Na2SbBr4 [I4/mmm] was studied in r2SCAN+rVV10, where its least plasma energy over polarisations equals 0.11 eV, its share of sunlight that a flat surface absorbs equals 45 %, its plasmonic quality −ε1/ε2 at 633 nm equals 1.05 and its reflectance at 633 nm equals 65 %.

PdLi$_{7}$ [Fm-3m] was studied in DFT (r2SCAN), where its magnetic moment equals 0.00 μB per atom.

Sr3SiO5 [P4/ncc] (no spin) was studied in DFT (r2SCAN), where its density equals 4.72 g/cm³ and its cohesive energy equals 5.91 eV/atom.

Within DD-RSH-CAM with spin-orbit coupling, Zn$_{2}$P$_{2}$Se$_{6}$ [P-31c] is found to have a calculated band gap of 2.55 eV.

Within DFT (r2SCAN), Zn$_{2}$Pt$_{2}$KB [P4/mmm] (spin polarization neglected) is found to have a formation energy of -0.23 eV per atom.

Experiment gives unstrained SrS (face-centred cubic, Fm-3m) a band gap of 4.3 eV. SrS [Fm-3m] (in the CaS lattice) was studied in GW (G0W0 from PBEsol), where its calculated band gap equals 3.21 eV.

Within DFT (r2SCAN), GaMgLu [P-62m] is found to have a bulk modulus of 68 GPa.

In the lab, Mn3O4 (body-centred tetragonal, I41/amd) shows a saturation magnetisation of 0.274 T (0 K). In the lab, Mn3O4 (hausmannite, I41/amd) shows an ordered moment of 3.05 μB (for Mn, 29 K, octahedral B site). Mn$_{3}$O$_{4}$ [Cmmm] was studied in r2SCAN+U, where its largest atomic moment equals 4.22 μB, its magnetisation equals 0.00 T and its lead of parallel spins over the best other order equals -36 meV per magnetic atom.

Within PBE0, YSc2GaN4 [Cmmm] is found to have a calculated smallest direct gap of 2.256 eV.

Within DFT (PBEsol), TlHgNa$_{3}$ [R3m] is found to have a phonon-limited resistivity at 300 K along the best direction of 28.28 μΩ cm, a ratio of the highest to the lowest resistivity by direction of 2.32, a phonon-limited resistivity at 77 K by Ziman's formula of 8.44 μΩ cm, a rise of the phonon-limited resistivity with temperature at 300 K of 0.34 % per K, a Drude lifetime of the electrons at 300 K of 7.2 fs and a plasma energy in PBEsol of 4.40 eV.

Within MACE-MPA-0 (machine-learned potential), BiPtHg [P4/nmm] (under 1.5 GPa pressure) is found to have a volume of 22.2 Å³ per atom.

Within r2SCAN+U, V$_{4}$O$_{5}$F [C2] is found to have a density of 4.82 g/cm³ and an energy above competing phases of 25 meV/atom.

Within hybrid DFT (HSE06), AuKCs$_{2}$O [Cmcm] is found to have a calculated band gap of 2.31 eV.

zincblende ZnSe [F-43m] ((001)-plane biaxial strain: +2.4%, cell clamped out of plane) was studied in Stillinger-Weber (force field), where its lowest optical phonon at the zone centre (negative if imaginary) equals 322.2 cm⁻¹.

Ag$_{2}$RhIr [P3m1] was studied in DFT (PBEsol), where its density of states within about 0.2 eV of the Fermi level equals 0.894 states/eV per atom, its mean Fermi velocity equals 3.930 10⁵ m/s, its shear modulus (Hill average) equals 72.71 GPa, its Young's modulus (Hill average) equals 194.2 GPa, its elastic constant C11 equals 354.9 GPa and its elastic constant C12 equals 154.2 GPa.

Within r2SCAN+rVV10, Rb4Ga4Sn19 [P-43n] is found to have a shear modulus of 25 GPa and a Young's modulus of 62 GPa.

Within r2SCAN+U, TlMnO(PO4) [Pnma] is found to have a magnetic moment of 0.00 μB per atom.

Within a learned potential, quasi-harmonic to first order, on a structure that the potential relaxed and DFT didn't, PdMgTb$_{2}$ [Fm-3m] is found to have a mean linear thermal expansion at 300 K by a learned potential of 22.7 10⁻⁶/K, a mean Grüneisen parameter at 300 K by a learned potential of 2.67, a thermal pressure coefficient at 300 K by a learned potential of 4.55 MPa/K, a thermal expansion along a at 300 K by a learned potential of 22.7 10⁻⁶/K, a thermal expansion along b at 300 K by a learned potential of 22.7 10⁻⁶/K and a thermal expansion along c at 300 K by a learned potential of 22.7 10⁻⁶/K.

Hf$_{2}$SnBaO$_{6}$ [P4/mmm] was studied in SevenNet-0 (machine-learned potential), where its lowest optical phonon at the zone centre (negative if imaginary) equals -154.3 cm⁻¹.

Ni$_{2}$LiGe$_{2}$ [P-3m1] was studied in DFT (r2SCAN), where its formation energy equals -0.30 eV per atom.

LaB6 [Pm-3m] (-2.4% biaxial strain in the (001) plane, other dimensions held) was studied in PET-OMat-S (machine-learned potential), where its energy relative to the unstrained cell equals 18.49 meV/atom and its mean in-plane stress, positive in tension equals -12.93 GPa.

FeCuNa$_{2}$F$_{6}$ [Fm-3m] was studied in r2SCAN+U, where its density equals 3.54 g/cm³ and its energy above competing phases equals 152 meV/atom.

Within DFT (r2SCAN), W$_{5}$Ta$_{4}$Na$_{2}$H$_{10}$ [I4/mmm] is found to have a formation energy of -0.14 eV per atom.

Within DFT (PBEsol), zincblende SnGe ((001)-plane biaxial strain: +3%, cell clamped out of plane) is found to have a density of states within about 0.2 eV of the Fermi level of 0.076 states/eV per atom, an energy relative to the unstrained cell of 16.28 meV/atom and a mean in-plane stress, positive in tension of 2.931 GPa.

Within DFT (PBE), BaI$_{8}$ [C2/m] is found to have a density of 1.66 g/cm³ and a cohesive energy of 1.96 eV/atom.

Ti2Rh [I4/mmm] was studied in DFT (r2SCAN), where its magnetic moment equals 0.00 μB per atom.

In experiments on InN (P63mc), the volume is 15.39 Å³/atom (diffraction). wurtzite InN [P63mc] was studied in DFT (PBEsol), where its volume equals 15.4 Å³ per atom.

As measured, RbI (Fm-3m) has a highest zone-centre phonon of 76 cm⁻¹ (film, far-infrared transmission). rocksalt RbI was studied in DFT (PBEsol) (remark: without LO-TO splitting), where its highest zone-center phonon equals 74 cm⁻¹.

A free-standing 2D crystal of BiSbSeTe$_{2}$ (2L, θ = 180°, Te atop Se) was studied in PBE+D3(BJ), where its calculated smallest direct gap equals 0.537 eV.

Measurements on TiPbO3 (P4mm) find a density of 7.9 g/cm³ (single crystal). Within DFT (PBE), TiPbO$_{3}$ [Fd-3m] is found to have a density of 7.27 g/cm³, an energy above competing phases of 197 meV/atom, a cohesive energy of 5.64 eV/atom and a states at Fermi level of 0.48 per eV per atom.

Within r2SCAN+rVV10, RbB$_{2}$F$_{7}$ [Imm2] is found to have a volume of 16.1 Å³ per atom.

Zr$_{2}$CP [P-3m1] was studied in DFT (r2SCAN) (remark: without LO-TO splitting), where its highest zone-center phonon equals 512 cm⁻¹.